## Na2Pb3PuS6 (space group C2/m)
r2SCAN+rVV10 shifted to the HSE06 gap results
calculated absorption onset energy minus bandgap: 0.21 eV
photon energy at which the direct absorption coefficient reaches 10 μm⁻¹: 2.03 eV
direct absorption coefficient at 589 nm: 11 per μm
ideal PCE at 0.5 μm absorber thickness (direct transitions only): 26.7 %

## Hf<sub>2</sub>ON<sub>2</sub> (space group P2<sub>1</sub>/m)
r2SCAN shifted to the HSE06 gap results
calculated absorption onset energy minus bandgap: 0.55 eV
photon energy at which the direct absorption coefficient reaches 10 μm⁻¹: 3.04 eV
direct absorption coefficient at 589 nm: 0.00 per μm
ideal PCE at 0.5 μm absorber thickness (direct transitions only): 5.1 %

## aluminum phosphide (110)/zinc germanium phosphide (110) heterostructure, lattice match 4
r2SCAN+rVV10 with dielectric-dependent hybrid r2SCAN band edges results
remark: this method missed its lab check
valence-band edge of the film above that of the substrate: -0.76 eV
conduction-band edge of the film above that of the substrate: -0.09 eV

## LaHfNi2Al4 (space group Amm2)
r2SCAN results
L*: 79
color coordinate a*: 1
CIE 1976 b* coordinate: 4
chroma in the CIE L*a*b* colour space: 4

## ScNbCoSi<sub>2</sub> (scandium niobium cobalt silicide) (space group C2/m)
PET-OMat-S (machine-learned potential) results
bulk modulus B: 158 GPa

## BaPd(111) on a molybdenum trioxide (100) substrate
r2SCAN+rVV10 results
remark: this method failed a lab check: work of separation
work of separation W<sub>sep</sub>: 2.72 J/m²

## Rb<sub>2</sub>NiBr<sub>6</sub> (rubidium nickel bromide) (space group Fm-3m)
r2SCAN+U+rVV10 results
Ni magnetic moment: 1.06 μ_B
Br magnetic moment: -0.12 μ_B

## Ti<sub>12</sub>In<sub>5</sub>C<sub>8</sub> (titanium indium carbide) (space group P-6m2)
r2SCAN results
cell volume per atom: 14 Å3/atom

## Ba<sub>2</sub>LaFeO<sub>6</sub> (barium lanthanum iron oxide) (space group Fm-3m)
r2SCAN results
remark: not the ground state
ν<sub>H</sub>: 0.312
v<sub>L</sub> (polycrystal): 5.803 km/s
speed of sound (shear waves, polycrystal): 3.036 km/s
Debye temperature derived from elastic moduli: 412.0 K

## WN (tungsten nitride) (space group P6<sub>3</sub>mc)
HSE06 results
cell volume per atom: 10 Å3/atom
expt.: WN (P-6m2): volume = 10.23 Å³/atom (diffraction)

## CaVO2 (space group R-3m), neutral V vacancy
r2SCAN+rVV10 results
change in net spin moment caused by a single vacancy: 1.27 μ_B

## Ge4Te3Se (space group R3m)
r2SCAN with spin–orbit coupling results
remark: The undoped crystal's own electrons and holes change the coefficient by 10 μV/K or more up to 10¹⁹ per cm³ at 600 K and up to 10²⁰ at 900 K, and the second set's often at heavier doping and lower temperature too. Those values hang on the gap, and on giving electrons and holes the same relaxation time. r2SCAN usually makes a gap too narrow. HSE06 gives these bands a gap of 0.42 eV
σ/τ (undoped, 300 K): 0.016 ×10¹⁸ per Ω m s
σ/τ (undoped, 600 K): 0.64 ×10¹⁸ per Ω m s
σ/τ (undoped, 900 K): 2.7 ×10¹⁸ per Ω m s

## Na<sub>7</sub>CuSi<sub>8</sub>O<sub>8</sub>N<sub>8</sub> (space group P1)
r2SCAN+rVV10 results
cell volume per atom: 11 Å3/atom

## VCoRuSi (vanadium cobalt ruthenium silicide) (space group F-43m)
r2SCAN with spin–orbit coupling results
spin magnetization μ₀M: 0.48 T

## YTaGe (yttrium tantalum germanide) (space group P4/nmm)
PET-OMat-S (machine-learned potential) results
second-order elastic constant C<sub>44</sub>: 55.08 GPa
ν<sub>H</sub>: 0.356

## ScAg3Zn8 (space group P3m1)
r2SCAN results
3d-projected electron count per Sc site in the occupied bands: 2.3
Sc 3d-band center vs. E<sub>F</sub> (occupied states): -2.08 eV
4d-projected electron count per Ag site in the occupied bands: 9.9
Ag 4d-band center vs. E<sub>F</sub> (occupied states): -5.20 eV
3d-projected electron count per Zn site in the occupied bands: 10
Zn 3d-band center vs. E<sub>F</sub> (occupied states): -8.01 eV

## intermetallic Ba<sub>5</sub>Y (space group P4/mmm)
r2SCAN results
magnetization M: 0.1 μ_B/atom

## Ti<sub>3</sub>CrN<sub>4</sub> (titanium chromium nitride) (space group R-3m), neutral Ti on the Cr site (Ti<sub>Cr</sub>), 32-atom supercell
HSE06 results
DOS near E<sub>F</sub> (about ±0.4 eV): 0.274 states/eV per atom
spin polarization around the Fermi energy: -15.28 %
net spin magnetisation per cell: 4.945 μ_B
maximum site-projected spin moment: 2.366 μ_B

## Cs<sub>4</sub>Br<sub>3</sub>Cl (space group Cmmm)
r2SCAN+rVV10 results
energy offset between the first and second valence bands: 0.00 eV

## intermetallic YPd (space group Cmcm), +2.4% axial strain in the [010] direction
r2SCAN results
lowest zone-center optical phonon frequency (negative if imaginary): 90.37 cm^-1

## C<sub>8</sub>H<sub>12</sub>S<sub>4</sub> (space group P-1), under an applied pressure of 3 GPa
rVV10 results
hole effective mass (harmonic mean over directions): 2.070 m0

## BiTa<sub>7</sub>O<sub>19</sub> (bismuth tantalum oxide) (space group P-6c2), Sn substituting for Bi (Sn<sub>Bi</sub>)
HSE06 results
(+/-) level relative to the valence band maximum: 2.48 eV
(+/-) level's depth below the conduction band minimum: 1.93 eV

## K<sub>2</sub>Sn<sub>2</sub>S<sub>3</sub> (potassium tin sulfide) (space group I2<sub>1</sub>3)
r2SCAN+rVV10 results
principal EFG component V<sub>zz</sub> at the S site: 13.0 ×10²¹ V/m²
EFG asymmetry (S): 0.19
magnitude of e²qQ/h at the S site: 21.9 MHz
position of the highest-frequency peak in the sulfur NQR spectrum: 11.0 MHz

## wurtzite MgSe (space group P6<sub>3</sub>mc), Zr substituting for Mg (Zr<sub>Mg</sub>), 1-in-36 replacement
r2SCAN0 results
calculated widest band gap in the vicinity of the Fermi level: 2.790 eV
calculated ε(lowest unoccupied) − ε(highest occupied): 1.922 eV
net spin magnetisation per cell: 2 μ_B
maximum site-projected spin moment: 1.281 μ_B
expt.: undoped MgSe (zinc blende, F-43m): band gap = 4.05 eV (300 K)

## Y2Zn12Ga5 (space group R-3m)
r2SCAN results
small-sphere absorption in water over the 400–700 nm range: 7.8 μm²/μm³
small-sphere absorption in water over the 700–1350 nm range: 2.8 μm²/μm³

## MnAs<sub>2</sub>O<sub>6</sub> (space group P-31m)
r2SCAN+U shifted to the HSE06 gap results
photon energy at which the direct absorption coefficient reaches 1 μm⁻¹: 4.46 eV
calculated absorption onset energy minus bandgap: 0.74 eV
photon energy at which the direct absorption coefficient reaches 10 μm⁻¹: 5.39 eV
direct absorption coefficient at 589 nm: 0.00 per μm
ideal PCE at 0.5 μm absorber thickness (direct transitions only): 0.0 %

## Ge<sub>2</sub>Ga<sub>2</sub>Se<sub>5</sub> (space group P-3m1)
rev-vdW-DF2 results
DOS near E<sub>F</sub> (about ±0.2 eV): 0.183 states/eV per atom

## Zr2Ti2BiSb (space group I4mm)
PBEsol results
lowest zone-center optical phonon frequency (negative if imaginary): 74.09 cm^-1

## (116) chalcopyrite InGaSb<sub>2</sub> surface
r2SCAN+rVV10 results
surface formation energy: 0.7 J/m²

## antiperovskite Sr3SnO (space group Pm-3m)
r2SCAN results
maximum phonon frequency at Γ (simulation cell): 328.6 cm^-1

## Y4Bi2Se9 (space group P-1)
MACE-MPA-0+D3(BJ) (machine-learned potential) results
bulk modulus B: 29 GPa

## RbPdO<sub>6</sub>Br (space group P312)
r2SCAN results
lowest zone-center optical phonon frequency (negative if imaginary): 69.33 cm^-1
mean high-frequency relative permittivity: 4.429
direction-averaged n(0): 2.105